Simulation summary

## C19H19NO in Cc, No. 9
r2SCAN+rVV10 results
calculated direct band gap: 3.54 eV

## YCaNaCl6 in P-31c, No. 163
HSE06 results
calculated direct band gap: 6.41 eV
bandgap calculated with spin–orbit coupling (SOC): 6.28 eV

## K3CeNp2Te6 in C2/m
HSE06 results
calculated direct band gap: 1.99 eV

## Cr2MnKO8 in P-1, No. 2
HSE06 results
calculated direct band gap: 2.66 eV

## AgP3Se6 in C2, No. 5
HSE06 results
calculated direct band gap: 1.82 eV
bandgap calculated with spin–orbit coupling (SOC): 1.39 eV

## Ba3Sb2Se7 in C2/c
HSE06 results
calculated direct band gap: 2.01 eV
bandgap calculated with spin–orbit coupling (SOC): 1.94 eV
calculated smallest direct gap including spin–orbit coupling (SOC): 1.95 eV

## HgYRbS3 in Cmcm, No. 63
HSE06 results
calculated direct band gap: 2.96 eV
bandgap calculated with spin–orbit coupling (SOC): 2.93 eV
calculated smallest direct gap including spin–orbit coupling (SOC): 2.93 eV

## C5H9GdN2O8 in C222_1, No. 20
HSE06 results
calculated direct band gap: 6.44 eV

## Bi2Se3 in P21/m
r2SCAN+rVV10 results
calculated direct band gap: 1.23 eV
bandgap calculated with spin–orbit coupling (SOC): 0.53 eV
lab value: Bi2Se3 (trigonal layered, R-3m): band gap 0.2 eV (optical measurement)

## In4Se3 in Pnnm
r2SCANh results
calculated direct band gap: 0.99 eV
ρ: 5.76 g/cm3
E_hull (compound itself excluded from the hull): 20 meV per atom
lab value: band gap 0.65 eV

## WVZn2O6 in P2_1/c, No. 14
HSE06 results
calculated direct band gap: 1.38 eV

## BiIn3Te6 in P21/m
HSE06 results
calculated direct band gap: 0.66 eV
bandgap calculated with spin–orbit coupling (SOC): 0.14 eV
calculated smallest direct gap including spin–orbit coupling (SOC): 0.41 eV

## SiSe2 in I-42d, No. 122
HSE06 results
calculated direct band gap: 3.51 eV

## Ir2Sc2Ba3O12 in Pn-3m, No. 224
HSE06 results
calculated direct band gap: 1.23 eV

## MoO3 in Pc, No. 7
HSE06 results
calculated direct band gap: 2.39 eV
bandgap calculated with spin–orbit coupling (SOC): 2.39 eV
lab value: MoO3 (orthorhombic alpha-MoO3, Pnma): smallest direct gap 3.2 eV (nanostructure, diffuse reflectance spectroscopy), band gap 3.2 eV

## LaLi2KCl6 in R3, No. 146
HSE06 results
calculated direct band gap: 6.36 eV
bandgap calculated with spin–orbit coupling (SOC): 6.30 eV
calculated smallest direct gap including spin–orbit coupling (SOC): 6.31 eV